{"formula": "Cl12 Cs3 Pb4", "sg": "Im-3", "xc": "r2SCAN+rVV10", "unscreened free-carrier plasma energy ħω_p [eV]": 1.82, "lowest-energy plasmon [eV]": 0.96, "interband transition threshold [eV]": 2.79, "width of the transparent window on the high-energy side of the plasmon [eV]": 1.83, "solar absorptance of an opaque sample [%]": 85, "visible transmittance T_vis at a film thickness of 10 nm [%]": 92}
{"formula": "ordered MgSnAs0.5P1.5", "sg": "C2", "xc": "r2SCAN+rVV10", "largest eigenvalue of κ_lat (r2SCAN, phonon BTE, T = 300 K) [W/(m K)]": 16.09}
{"formula": "rutile CoF2", "xc": "MS2", "Co spin moment [μ_B]": 2.57, "observed": "ordered moment 2.57 μB (for Co, at a low temperature)"}
{"formula": "Bi2Te3", "sg": "R-3m", "xc": "HSE06 hybrid DFT", "computed monolayer bandgap Eg [eV]": 1.48}